- hexagonal ordered GaSe0.75S0.25 (P6_3mc, hexagonal), biaxially strained by -2.4% in the (0001) plane: DD-r2SCANH calculated band-gap energy 2.55 eV
- CoAs (Pnma): hybrid DFT (HSE06) calculated band-gap energy 0.00 eV; vs measured: band gap = 0 eV (a metal, no gap)
- hexagonal TiW4TaN6 (P-6m2, hexagonal): MACE-MPA-0 (machine-learned potential) G_Hill 150.5 GPa, Young's modulus (Voigt–Reuss–Hill average) 400.1 GPa, C11 638.3 GPa, C12 305.5 GPa, C13 237.1 GPa, C33 680.4 GPa
- cubic Mo3Sb7 (Im-3m, cubic): r2SCAN+rVV10 magnetization M 0.00 μ_B/atom